| formula | symmetry | system | measured | method | result |
|---|---|---|---|---|---|
| orthorhombic InAlPSb | P222$_1$, orthorhombic | - | - | PBEsol | min. optical phonon freq. at Γ (imag. as negative) 45.86 cm-1; average linear CTE at 300 K 3.704 ppm/°C; macroscopic Grüneisen parameter at 300 K 0.473; Cp (300 K) 91.16 J/(mol K); S(298.15 K) 133.36 J/(mol K) |
| Zr3Ni4Ge4 | Immm | +2.4% biaxial strain in the (001) plane | - | PBEsol+DMFT | Sommerfeld parameter γ 6.15 mJ/(mol K²) |
| monoclinic Ca$_3$AlSi$_3$ | C2/m, monoclinic | - | - | r2SCAN | energy above hull (E$_{hull}$) 31 meV atom⁻¹; energy of cohesion 3.91 eV/atom; density of states at the Fermi energy 0.26 per eV per atom; unrenormalised electronic heat capacity coefficient 4.20 mJ/(mol K²); theoretical density 2.43 g cm⁻³ |
| rhombohedral Ag$_3$Pd$_3$Te$_8$ | R$\bar{3}$m, rhombohedral | - | - | r²SCAN+rVV10 | energy above hull (E$_{hull}$) 111 meV atom⁻¹; energy of cohesion 3.20 eV/atom; density of states at the Fermi energy 0.69 per eV per atom; unrenormalised electronic heat capacity coefficient 23.0 mJ/(mol K²); theoretical density 7.31 g cm⁻³; formation energy per atom including spin-orbit coupling -0.139 eV/atom |
| CrWF6 | R-3 | - | - | r²SCAN+U | S$_{vib}$(50 K) 13.6 J/(mol K); S$_{vib}$(100 K) 48.8 J/(mol K); S$_{vib}$(200 K) 121.6 J/(mol K); S$_{vib}$(298 K) 181.6 J/(mol K); S$_{vib}$(600 K) 305.6 J/(mol K); S$_{vib}$(1000 K) 404.0 J/(mol K) |
| tetragonal Ca$_2$RhO$_4$ | I4/mmm, tetragonal | - | - | PBEsol+DMFT | Sommerfeld parameter γ 15.127 mJ/(mol K²) |
| tetragonal PdZn$_2$Al | P4/mmm, tetragonal | - | - | r2SCAN | energy above hull (E$_{hull}$) 78 meV atom⁻¹; energy of cohesion 3.06 eV/atom; density of states at the Fermi energy 0.21 per eV per atom; unrenormalised electronic heat capacity coefficient 2.00 mJ/(mol K²); theoretical density 7.79 g cm⁻³ |
| monoclinic Sc$_3$MgO | Cm, monoclinic | - | - | r2SCAN | energy above hull (E$_{hull}$) 81 meV atom⁻¹; energy of cohesion 4.57 eV/atom; density of states at the Fermi energy 0.67 per eV per atom; unrenormalised electronic heat capacity coefficient 7.85 mJ/(mol K²); theoretical density 3.14 g cm⁻³ |
| Pt$_5$In | - | (010) film, roughly 8 Å in thickness, a {110} face of the cubic parent, outermost platinum substituted with rhodium | - | PBEsol+DMFT | Sommerfeld parameter γ 28.500 mJ/(mol K²) |
| hexagonal Ca$_2$YNi$_6$Zn$_9$ | P6/mmm, hexagonal | - | - | r2SCAN | energy above hull (E$_{hull}$) 0.0 meV atom⁻¹; energy of cohesion 3.09 eV/atom; density of states at the Fermi energy 0.54 per eV per atom; unrenormalised electronic heat capacity coefficient 23.0 mJ/(mol K²); theoretical density 6.67 g cm⁻³ |
| cubic Cu$_6$InO$_8$ | Fm$\bar{3}$m, cubic | - | - | r²SCAN, harmonic | ω$_{upper}$/ω$_{lower}$ of the lowest phonon gap (r2SCAN, 1 if none) 1; r2SCAN-calculated energy of zero-point motion 64.0 meV atom⁻¹; DFT (r2SCAN) vibrational entropy at T = 298 K 290 J/(mol K) |
| monoclinic Sr$_2$Zn$_2$Ga | C2/m, monoclinic | - | - | r2SCAN | energy above hull (E$_{hull}$) 21 meV atom⁻¹; energy of cohesion 2.20 eV/atom; density of states at the Fermi energy 0.55 per eV per atom; unrenormalised electronic heat capacity coefficient 6.50 mJ/(mol K²); theoretical density 4.70 g cm⁻³ |
| monoclinic Ca$_2$LaPd$_2$ | P2$_1$/m, monoclinic | - | - | r2SCAN | energy above hull (E$_{hull}$) 65 meV atom⁻¹; energy of cohesion 3.86 eV/atom; density of states at the Fermi energy 0.57 per eV per atom; unrenormalised electronic heat capacity coefficient 6.65 mJ/(mol K²); theoretical density 5.05 g cm⁻³ |
| monoclinic Ba$_8$PtAu$_2$Zn | P2/m, monoclinic | - | - | r2SCAN | energy above hull (E$_{hull}$) 31 meV atom⁻¹; energy of cohesion 3.00 eV/atom; density of states at the Fermi energy 0.79 per eV per atom; unrenormalised electronic heat capacity coefficient 22.4 mJ/(mol K²); theoretical density 4.96 g cm⁻³; formation energy per atom including spin-orbit coupling -0.460 eV/atom |
| orthorhombic Y$_2$Ru$_2$Sn | Immm, orthorhombic | - | - | r2SCAN | energy above hull (E$_{hull}$) 46 meV atom⁻¹; energy of cohesion 5.32 eV/atom; density of states at the Fermi energy 0.67 per eV per atom; unrenormalised electronic heat capacity coefficient 7.95 mJ/(mol K²); theoretical density 7.71 g cm⁻³; formation energy per atom including spin-orbit coupling -0.503 eV/atom |
| Pt3Ni2Ag | P4/mmm | - | - | PBEsol+DMFT | Sommerfeld parameter γ 41.856 mJ/(mol K²) |
| monoclinic Sr$_4$AlIrO$_8$ | P2$_1$/c, monoclinic | - | - | r2SCAN | energy above hull (E$_{hull}$) 5 meV atom⁻¹; energy of cohesion 5.54 eV/atom; density of states at the Fermi energy 0.19 per eV per atom; unrenormalised electronic heat capacity coefficient 6.2 mJ/(mol K²); theoretical density 5.81 g cm⁻³; formation energy per atom including spin-orbit coupling -2.648 eV/atom |
| bunsenite (NiO) | - | - | standard entropy = 38 J/(mol K) (cubic, 298 K), heat capacity = 10.55 cal/(mol K) (295.94 K) | harmonic phonons (r²SCAN+U, with PBEsol+U's Born charges) | high-to-low edge ratio of the lowest vibrational band gap in r2SCAN with a Hubbard U correction (1 if no gap exists) 1.03; phonon zero-point energy E$_{ZP}$ from r2SCAN with a Hubbard U correction 60.5 meV atom⁻¹; vibrational entropy at 298 K (r2SCAN+U) 37.0 J/(mol K); vibrational heat capacity C$_v$ at 298 K from r2SCAN+U harmonic phonons 40.2 J/(mol K); volumetric specific heat at 298 K from r2SCAN+U harmonic phonons 3.65 MJ/(m³·K) |
| monoclinic FeNi$_5$ | C2/m, monoclinic | - | - | r2SCAN | energy above hull (E$_{hull}$) 30 meV atom⁻¹; energy of cohesion 4.71 eV/atom; density of states at the Fermi energy 0.80 per eV per atom; unrenormalised electronic heat capacity coefficient 11.22 mJ/(mol K²); theoretical density 9.01 g cm⁻³ |
| hexagonal Y$_3$NiSn$_3$Ge$_2$ | P$\bar{6}$2m, hexagonal | - | - | r2SCAN | energy above hull (E$_{hull}$) 108 meV atom⁻¹; energy of cohesion 4.47 eV/atom; density of states at the Fermi energy 0.55 per eV per atom; unrenormalised electronic heat capacity coefficient 11.70 mJ/(mol K²); theoretical density 6.88 g cm⁻³; formation energy per atom including spin-orbit coupling -0.627 eV/atom |
| monoclinic TiPd$_3$In | C2/m, monoclinic | - | - | r2SCAN | energy above hull (E$_{hull}$) 24 meV atom⁻¹; energy of cohesion 4.48 eV/atom; density of states at the Fermi energy 0.37 per eV per atom; unrenormalised electronic heat capacity coefficient 4.40 mJ/(mol K²); theoretical density 9.98 g cm⁻³ |
| monoclinic Nb$_2$CoRh | C2/m, monoclinic | - | - | PBEsol+DMFT | Sommerfeld parameter γ 13.340 mJ/(mol K²) |
| orthorhombic La$_6$ZnSi$_2$ | Immm, orthorhombic | - | - | r2SCAN | energy above hull (E$_{hull}$) 30 meV atom⁻¹; energy of cohesion 4.27 eV/atom; density of states at the Fermi energy 0.79 per eV per atom; unrenormalised electronic heat capacity coefficient 16.65 mJ/(mol K²); theoretical density 5.80 g cm⁻³ |
| Ti4AlC2 | Cmcm | - | - | r²SCAN, quasi-harmonic to first order, at constant pressure, with the electrons' part, if any | r2SCAN isobaric heat capacity at 300 K 140.7 J/(mol K) |
| cubic LaNiSi | P2$_1$3, cubic | - | LaNiSi (I41md): Sommerfeld coefficient = 8.88 mJ/(mol K²) (from the normal-state heat capacity, on a polycrystal) | r2SCAN | energy above hull (E$_{hull}$) 0.0 meV atom⁻¹; energy of cohesion 5.18 eV/atom; density of states at the Fermi energy 0.88 per eV per atom; unrenormalised electronic heat capacity coefficient 6.21 mJ/(mol K²); theoretical density 6.21 g cm⁻³ |
| Fe2Pd3Au | P4/mmm | - | - | r2SCAN | energy above hull (E$_{hull}$) 18 meV atom⁻¹; energy of cohesion 4.31 eV/atom; density of states at the Fermi energy 0.70 per eV per atom; unrenormalised electronic heat capacity coefficient 9.90 mJ/(mol K²); theoretical density 11.93 g cm⁻³; formation energy per atom including spin-orbit coupling -0.131 eV/atom |
| trigonal Mg$_2$MnF$_6$ | P$\bar{3}$1m, trigonal | - | - | r²SCAN+U | constant-volume heat capacity (Cv, 50 K) 21.6 J/(mol K); constant-volume heat capacity (Cv, 100 K) 74.7 J/(mol K); constant-volume heat capacity (Cv, 200 K) 152.1 J/(mol K); constant-volume heat capacity (Cv, 298 K) 185.4 J/(mol K); constant-volume heat capacity (Cv, 600 K) 213.3 J/(mol K); constant-volume heat capacity (Cv, 1000 K) 220.5 J/(mol K) |
| cubic TiPdCuIn | F$\bar{4}$3m, cubic | - | - | PBEsol+DMFT | Sommerfeld parameter γ 5.640 mJ/(mol K²) |
| trigonal CaAs$_2$O$_6$ | P$\bar{3}$1m, trigonal | - | - | r²SCAN, quasi-harmonic to first order, at constant pressure, with the electrons' part, if any | r2SCAN isobaric heat capacity at 300 K 156.6 J/(mol K) |
| monoclinic BiCu$_2$O$_3$ | C2/m, monoclinic | - | - | r²SCAN+U | energy above hull (E$_{hull}$) 97 meV atom⁻¹; density of states at the Fermi energy 0.04 per eV per atom; unrenormalised electronic heat capacity coefficient 0.54 mJ/(mol K²); theoretical density 7.98 g cm⁻³; formation energy per atom including spin-orbit coupling -0.831 eV/atom |
| orthorhombic DyNiGa$_4$ | Cmcm, orthorhombic | - | - | r2SCAN | energy above hull (E$_{hull}$) 0.0 meV atom⁻¹; density of states at the Fermi energy 0.30 per eV per atom; unrenormalised electronic heat capacity coefficient 4.20 mJ/(mol K²); theoretical density 8.29 g cm⁻³ |
| orthorhombic Mg$_4$PdSn$_2$ | Cmmm, orthorhombic | - | - | r2SCAN | energy above hull (E$_{hull}$) 138 meV atom⁻¹; energy of cohesion 2.75 eV/atom; density of states at the Fermi energy 0.31 per eV per atom; unrenormalised electronic heat capacity coefficient 5.04 mJ/(mol K²); theoretical density 4.83 g cm⁻³; formation energy per atom including spin-orbit coupling -0.250 eV/atom |